Crystal; Symmetry; Case; experimental value; Method; Remark; Computed VBM–CBM gap [eV]
Sn2HfRa3O9; P-3m1, trigonal; -; -; HSE06; -; 3.90
NH4LaCl4; I41/a; -; -; HSE06; -; 5.67
Ag2GeS3; Cc; (010) surface, 12.1 Å film; bulk Ag2GeS3 (Cmc21): band gap 2.04 eV (powder, UV-vis diffuse reflectance); r2SCAN+D3(BJ)-ATM; -; 1.40
InAcLi2Se3S; Cm, monoclinic; -; -; LDA+SOC; -; 1.84
SnMgCs2P2; P-4m2, tetragonal; -; -; N12-SX; -; 0.00
NiLaSb; P6_3mc, hexagonal; -; -; HSE06; -; 0.00
SrRb2As2O6; C2/m, monoclinic; -; -; HSE06; -; 5.14
Au14CuSb; Amm2, orthorhombic; -; -; r2SCAN; -; 0.00
Rh8NiLa3; R-3m, rhombohedral; -; -; r2SCAN; -; 0.00
CuMo3Ti4; Pmmm, orthorhombic; -; -; r2SCAN; -; 0.00
DyLi3P2; P-3m1, trigonal; -; -; DD-RSH-CAM; 4f levels left out; 0.75
zirconium triselenide (ZrSe3); P2_1/m, monoclinic; structure from r2SCAN with the rVV10 vdW correction; optical gap 1.2 eV (ZrSe3 type, optical absorption); G₀W₀@r2SCAN; -; 1.35